With PET-OMAD-S (machine-learned potential), we obtain for AlB2-type VB2 (pressure: 15 GPa) a frequency of the lowest Γ-point optical mode (negative values denote imaginary frequencies) of 510.4 cm⁻¹, a direction-averaged CLTE at room temperature of 5.326 ×10⁻⁶ K⁻¹, a basal-plane linear expansion coefficient α_⊥ at room temperature of 6.500 ×10⁻⁶ K⁻¹, a c-axis coefficient of thermal expansion (CTE) at room temperature of 2.978 ×10⁻⁶ K⁻¹, a Grüneisen coefficient at a temperature of 300 K of 1.525 and a C_p at room temperature of 43.26 J/(mol K). In the lab, VB2 (P6/mmm) at ambient pressure shows a linear thermal expansion coefficient of 7.5 10⁻⁶/K (293 to 1273 K), a linear thermal expansion coefficient of 4.7 10⁻⁶/K (in the basal plane, 300 K, high-temperature X-ray powder diffraction), a linear thermal expansion coefficient of 7.6 10⁻⁶/K and a heat capacity of 46.98 J/(mol K) (298 K).

Calculations on L10 NiCu (P4/mmm) with GGA-PBEsol yield a frequency of the lowest Γ-point optical mode (negative values denote imaginary frequencies) of 202.5 cm⁻¹, a direction-averaged CLTE at room temperature of 11.69 ×10⁻⁶ K⁻¹, a Grüneisen coefficient at a temperature of 300 K of 1.952, a C_p at room temperature of 48.56 J/(mol K) and an entropy S at T = 298.15 K of 57.82 J/(mol K). When Cu0.5Ni0.5 (alloy, Fm-3m) is measured, the heat capacity is 24 J/(mol K) (nominal 50/50 alloy).

Calculations on alpha-alane (AlH3) (pressure: 3 GPa) with GGA-PBEsol yield a frequency of the lowest Γ-point optical mode (negative values denote imaginary frequencies) of 284.5 cm⁻¹, a direction-averaged CLTE at room temperature of 6.337 ×10⁻⁶ K⁻¹, a basal-plane linear expansion coefficient α_⊥ at room temperature of 7.427 ×10⁻⁶ K⁻¹, a c-axis coefficient of thermal expansion (CTE) at room temperature of 4.156 ×10⁻⁶ K⁻¹, a Grüneisen coefficient at a temperature of 300 K of 0.455 and a C_p at room temperature of 38.644 J/(mol K). Experiment gives AlH3 (hexagonal, R-3c) at ambient pressure a heat capacity of 9.61 cal/(mol K) (298.15 K, calorimetry).

Calculations on Hf3Ge (Pm-3n) with PET-OMAD-S (machine-learned potential) yield a frequency of the lowest Γ-point optical mode (negative values denote imaginary frequencies) of 68.34 cm⁻¹, a direction-averaged CLTE at room temperature of 9.363 ×10⁻⁶ K⁻¹, a Grüneisen coefficient at a temperature of 300 K of 1.506, a C_p at room temperature of 98.52 J/(mol K) and an entropy S at T = 298.15 K of 170.68 J/(mol K).

With PET-OMAD-S (machine-learned potential), we obtain for TiAl (I41/amd) a frequency of the lowest Γ-point optical mode (negative values denote imaginary frequencies) of 175.0 cm⁻¹, a direction-averaged CLTE at room temperature of 11.33 ×10⁻⁶ K⁻¹, a basal-plane linear expansion coefficient α_⊥ at room temperature of 12.20 ×10⁻⁶ K⁻¹, a c-axis coefficient of thermal expansion (CTE) at room temperature of 9.603 ×10⁻⁶ K⁻¹, a Grüneisen coefficient at a temperature of 300 K of 1.535 and a C_p at room temperature of 45.42 J/(mol K). In the lab, TiAl (L1_0, P4/mmm) shows a linear thermal expansion coefficient of 11 10⁻⁶/K. In the lab, TiAl (P4/mmm) shows a linear thermal expansion coefficient of 11 10⁻⁶/K (296 to 1273 K) and a heat capacity of 48.6 J/(mol K).

Calculations on antiperovskite Sr3PbO with GGA-PBEsol yield a frequency of the lowest Γ-point optical mode (negative values denote imaginary frequencies) of 69.27 cm⁻¹, a direction-averaged CLTE at room temperature of 16.07 ×10⁻⁶ K⁻¹, a C_p at room temperature of 121.75 J/(mol K) and an entropy S at T = 298.15 K of 204.60 J/(mol K).

Calculations on Ti3InN (Pm-3m) with PET-OMAD-S (machine-learned potential) yield a frequency of the lowest Γ-point optical mode (negative values denote imaginary frequencies) of 172.4 cm⁻¹, a direction-averaged CLTE at room temperature of 9.100 ×10⁻⁶ K⁻¹, a Grüneisen coefficient at a temperature of 300 K of 1.605, a C_p at room temperature of 108.95 J/(mol K) and an entropy S at T = 298.15 K of 131.20 J/(mol K).

Calculations on C15 SrRh2 with GGA-PBEsol yield a frequency of the lowest Γ-point optical mode (negative values denote imaginary frequencies) of 80.36 cm⁻¹, a direction-averaged CLTE at room temperature of 12.34 ×10⁻⁶ K⁻¹, a Grüneisen coefficient at a temperature of 300 K of 2.065, a C_p at room temperature of 76.53 J/(mol K) and an entropy S at T = 298.15 K of 121.65 J/(mol K).